DFT results

CuZn2AlS4 (space group Pnma) / B3LYP / calculated smallest direct band-gap energy E$_g$,dir: 3.20 eV / ρ$_{calc}$: 3.53 g/cm³
Cu1 F6 Rb2 Sc1 (space group No. 225) / HSE06 / calculated energy band gap: 3.85 eV
B1 Cu1 Pb1 S3 (space group No. 198) / r2SCAN+rVV10 / ΔH$_f$: -0.41 eV atom⁻¹
Al1 Mo1 Nb1 Ti1 (space group No. 216), on the lattice of TiNbMoRu / SevenNet-0 (machine-learned potential) / bulk modulus K: 178 GPa
Ga2TeSe (space group P3m1), sheet, 1 layer / PET-MAD-S 1.6+D3(BJ) (machine-learned potential) / cleavage energy E$_{cl}$: 0.29 J/m²
(H$_3$O)Cl·H$_2$O (space group No. 1) / optB86b-vdW / ρ$_{calc}$: 1.41 g/cm³; vs measured: HCl(H2O)2 (solid, P21/c): density 1.46 g/cm³
BaLaCd2Ge2 (space group P-3m1) / r2SCAN / ρ$_{calc}$: 6.35 g/cm³ / decomposition energy (negative if stable): 35 meV per atom / cohesive energy per atom: 3.25 eV atom⁻¹ / density of states at the Fermi energy: 0.57 per eV per atom
Al3 Cu1 (space group No. 65) / EAM (force field) / cell volume per atom: 15.5 Å³ per atom
bcc chromium metal, at 8 GPa / r2SCAN / cell volume per atom: 10.9 Å³ per atom; vs measured: Cr (Im-3m) at ambient pressure: volume 11.99 Å³/atom (diffraction)
Gd1 Ge1 Ta2 (space group No. 63) / r2SCAN / elastic shear modulus: 47 GPa / Young's modulus: 124 GPa
VHfCN (space group R3m), -1.5% biaxial strain in the (0001) plane / WC / cell volume per atom: 10.1 Å³ per atom
Cd2 Pb1 S3 (space group No. 119) / PBEsol+D3 / cell volume per atom: 27.0 Å³ per atom
H1 La1 Pd3 (space group No. 221) / r2SCAN / ΔH$_f$: -0.58 eV atom⁻¹
rock-salt lanthanum monosulfide, +3% biaxial strain in the (001) plane / r2SCAN / e-ph resistivity at room temperature (I ∥ ab): 24.40 μΩ·cm / e-ph resistivity at room temperature (I ∥ c): 18.75 μΩ·cm / λ$_e$-ph: 0.485 / electron mean free path at room temperature: 5.577 nm; vs measured: unstrained LaS (Fm-3m): resistivity 25 μΩ cm (295 K); unstrained LaS (cubic, Fm-3m): resistivity 25 μΩ cm
cubic indium(III) phosphide (space group No. 216), -1% uniaxial strain along [111] / SCAN / cell volume per atom: 25.3 Å³ per atom; vs measured: unstrained InP (F-43m): volume 25.41 Å³/atom (diffraction)
BiGaO3 (space group P4mm) / r2SCAN+rVV10 / cell volume per atom: 12.6 Å³ per atom
YNi$_2$B$_2$C (yttrium nickel borocarbide) (space group No. 139), -1% biaxial strain in the (001) plane / PBEsol / e-ph resistivity at room temperature (I ∥ ab): 29.98 μΩ·cm / e-ph resistivity at room temperature (I ∥ c): 35.41 μΩ·cm / λ$_e$-ph: 0.670 / electron mean free path at room temperature: 3.992 nm; vs measured: unstrained YNi2B2C (I4/mmm): resistivity 36 μΩ cm (single crystal, 300 K)
ZnBeF$_4$ (zinc tetrafluoroberyllate) (space group No. 63) / r2SCAN / Fröhlich coupling constant for electrons: 3.86 / large-polaron binding energy E$_p$ (electrons): 228.8 meV / hole Fröhlich coupling constant α: 8.44 / average energy of the polar LO modes: 56 meV / electronic dielectric constant used for the polaron calculation: 2.11 / ε$_{static}$ (polaron model input): 6.2
F4 Mn1 Rb1 (space group No. 14) / a test of r2SCAN+U's magnetic order (no splitting calculated) / mean altermagnetic spin-splitting energy calculated with the HSE06 hybrid functional: 0.000 eV
layered LiRhO2 (space group R-3m), -3% biaxial strain in the (0001) plane, other dimensions held / PET-OMAD-S (machine-learned potential) / strain energy: 19.66 meV per atom / half-trace of the in-plane stress tensor (compression negative): -11.88 GPa
Au2 In1 La1 (space group No. 63) / PBE / ρ$_{calc}$: 11.11 g/cm³ / decomposition energy (negative if stable): 47 meV per atom / cohesive energy per atom: 3.82 eV atom⁻¹ / density of states at the Fermi energy: 0.65 per eV per atom
Au1 Cu1 I6 Rb2 (space group No. 12) / r2SCAN+rVV10 / ΔH$_f$: -0.77 eV atom⁻¹
Sr6Pd3P5 (space group Cm) / r2SCAN / plasma frequency anisotropy ω$_p$,mid/ω$_p$,min: 8.1
MoSe$_2$ (molybdenum diselenide) (space group No. 160) / HSE06+D3 / calculated energy band gap: 1.14 eV; vs measured: MoSe2 (R3m): optical gap 1.54 eV (nanostructure, 1 layer, photoluminescence)
CsCl-type LiPd (space group No. 221) / r2SCAN / ρ$_{calc}$: 7.26 g/cm³ / cohesive energy per atom: 3.23 eV atom⁻¹ / density of states at the Fermi energy: 0.285 per eV per atom
tetragonal TlSe (space group I4/mcm) / r2SCAN+rVV10 / ρ$_{calc}$: 8.32 g/cm³ / decomposition energy (negative if stable): -26 meV per atom / cohesive energy per atom: 2.90 eV atom⁻¹; vs measured: density 8.2 g/cm³ (tetragonal)
alpha-quartz SiO2 (space group P3121), +1.5% biaxial strain in the (0001) plane / PET-MAD-S 1.6 (machine-learned potential) / cell volume per atom: 13.0 Å³ per atom; vs measured: unstrained SiO2 (P3221): volume 12.58 Å³/atom (298 K, diffraction)
hexagonal close-packed thulium, -1% uniaxial strain along [11-20] / PBEsol / DOS near E$_F$ (about ±0.2 eV): 8.543 states/eV per atom / mean magnitude of the group velocity on the Fermi surface: 0.437 10⁵ m/s / near-E$_F$ spin polarization: -88.57 % / largest atomic spin magnetic moment: 1.205 Bohr magnetons / uniaxial stress (+ tensile, − compressive): -0.243 GPa; vs measured: unstrained Tm (hexagonal, P63/mmc): ordered moment 7 μB (for Tm, neutron diffraction)
C1 Cl1 Y1 (space group No. 14) / r2SCAN+rVV10 / cell volume per atom: 20.0 Å³ per atom
Cl4 Ga1 I1 (space group No. 5) / rev-vdW-DF2 / cell volume per atom: 31.6 Å³ per atom
magnesite (magnesium carbonate) (space group No. 167) / PBEsol / conduction-band effective mass: 1.18 m₀
Ca2 Co1 O4 (space group No. 14) / r2SCAN+U / cell volume per atom: 11.9 Å³ per atom